Calculated properties

At the PBEsol level, MgCu2-type SrAl2 in Fd-3m shows a volume of 22.9 Å³ per atom. According to PBEsol, harmonic, BaHoNi2O5 (barium holmium nickel oxide) in No. 123 has a lowest Γ-point optical phonon frequency (PBEsol, negative if imaginary) of 83 cm-1, a GGA-PBEsol frequency of the top Gamma-point phonon excluding the LO shift of 528 cm-1, a lowest phonon frequency at cell-doubling q-points (PBEsol, negative if imaginary) of 54 cm-1, a most negative imaginary-mode wavenumber calculated with the PBEsol functional (0 if none) of 0 cm-1, an ω_max (PBEsol phonons) of 542 cm-1 and an average phonon frequency (PBEsol) of 292 cm-1. According to HSE06, intermetallic BaSrSn in No. 62 has a calculated minimum vertical gap between the valence and conduction bands of 0.47 eV, a crystallographic density D_x of 4.57 g cm⁻³ and a signed distance to the hull of all other phases (positive above) of -30 meV/atom. At the PET-MAD-S 1.6 (machine-learned potential) level, ordered Mg0.5Zn0.5O in No. 160 (+0.75% biaxial strain in the (0001) plane) shows a volume of 11.9 Å³ per atom. According to EAM (force field), hcp Mg (+1% biaxial strain in the (0001) plane) has a lowest optical phonon frequency at Γ (imaginary shown as negative) of 114.5 cm-1. According to PBE, PdTe2 in P-3m1 (-1.5% uniaxial strain along [11-20]) has a calculated VBM–CBM gap of 0.00 eV. In experiments on unstrained PdTe2 (P-3m1), the band gap is 0 eV (a metal, no gap). According to r²SCAN, Li2PoO3 in No. 15 has a magnetization M of 0.00 μ_B/atom. According to HSEsol, a (11-20) slab of GeSi2 in No. 156 (5.8 Å film, hydrogen-capped) has a calculated VBM–CBM gap of 2.12 eV. According to r²SCAN+U, FeV2SbO8 in Imm2 has a formation enthalpy of -2.07 eV/atom. At the r²SCAN level, Na2Ti5C3O4 in No. 166 shows a formation enthalpy of -2.03 eV/atom. According to PBEsol, Al (at 6 GPa) has a unit-cell edge length a of 3.932 angstrom, a crystallographic density D_x of 2.949 g cm⁻³, an average nearest-neighbour interatomic distance of 2.780 angstrom, a shortest bond length from Al to its first coordination sphere of 2.780 angstrom, a distance from aluminum to the furthest atom in its first coordination sphere of 2.780 angstrom and a volumetric strain of -6.075 %. In the lab, Al (Fm-3m) at ambient pressure shows a = 4.05 Å and a density of 2.7 g/cm³ (cast). According to r²SCAN, MnB4 (manganese boride) in No. 71 has a largest site-resolved magnetic moment of 0.75 μ_B, a volume magnetization μ_0M of 0.00 T, an absolute DOS spin polarization at E_F of 0.0 % and an energy gain of the FM state over the most stable alternative spin configuration of -19 meV per magnetic atom.